First-principles data

CuPdAu7 in P-31m by EAM (force field) => average volume per atom 16.2 Å³/atom
AlAsGaP in R3m, No. 160 by HSE06+D3 => average volume per atom 20.9 Å³/atom
Ti2N2F in I4/mmm by r2SCAN meta-GGA => average volume per atom 10.5 Å³/atom
1T-S2V by r2SCAN+rVV10 => average volume per atom 17.6 Å³/atom
NbNi in P4/nmm, No. 129 by HSE03 => average volume per atom 14.3 Å³/atom
GeSe3Sn2 in P3m1, No. 156, +0.8% biaxial strain parallel to (11-20) by SOGGA11 => average volume per atom 24.2 Å³/atom
Al4GaNb in P6_322, No. 182 by r2SCAN meta-GGA => average volume per atom 16.1 Å³/atom
LiRe2O2F6 in C2 by r2SCAN meta-GGA => average volume per atom 12.2 Å³/atom
AsBi2P5S12 in Pm, No. 6 by PET-MAD-S 1.6+D3(BJ) (machine-learned potential) => average volume per atom 22.1 Å³/atom
AlAu2CaSi in I-4m2, No. 119 by r2SCAN meta-GGA => average volume per atom 19.7 Å³/atom
Mg2Pd4Sr3 in C2/m, No. 12 by r2SCAN meta-GGA => average volume per atom 24.6 Å³/atom
C18H12N2O2 in P-1, No. 2 by r2SCAN+rVV10 => average volume per atom 9.3 Å³/atom; vs observed: volume 9.83 Å³/atom (diffraction)